First-principles data

RS-DDH run on rubidium hydride (space group P6_3/mmc, #194) finished: computed minimum direct band gap = 5.353 eV; vs measured: RbH (Fm-3m): optical gap = 4.91 eV (at an unstated temperature, by optical transmission)